Calculations on cubic potassium metatantalate (single point on the r2SCAN geometry) with r²SCAN with spin-orbit coupling, by independent particles and with the shift to HSE06's gap, where absorption reaches 1 per μm (remark: by direct transitions alone, 0.65 eV above the indirect gap) yield a computed Eg (optical) of 4.08 eV. Experiment gives it a band gap of 3.6 eV (powder, diffuse reflectance absorption spectroscopy). With G0W0 and the Wannier-Mott model, for the lowest exciton, which may be dark or indirect, we obtain for α-trizinc diphosphide (single point on the r2SCAN geometry) (remark: with the binding by the Wannier–Mott model) a computed Eg (optical) of 1.20 eV. Experimentally, it has a band gap of 1.5 eV (tetragonal, direct). Calculations on orthorhombic magnesium thioindate (MgIn2S4) [Imma] (single point on the r2SCAN geometry) with r²SCAN with independent particles and HSE06's gap, where absorption reaches 1 per μm yield a computed Eg (optical) of 2.17 eV.